r2SCAN+rVV10 predicts that SrCaY2Se4 (P2/m) has an electronic DOS at the Fermi energy of 0.37 per eV per atom.
HSE06 gives RhNiMg2 (P4/mmm) a V/N of 14 Å³ per atom.
Experiment gives Rh (Fm-3m) a volume of 13.75 Å³/atom (diffraction). BEEF-vdW gives fcc Rh a V/N of 14 Å³ per atom.
r²SCAN gives trigonal TiTa6Nb2 (P-3m1) a V/N of 18 Å³ per atom.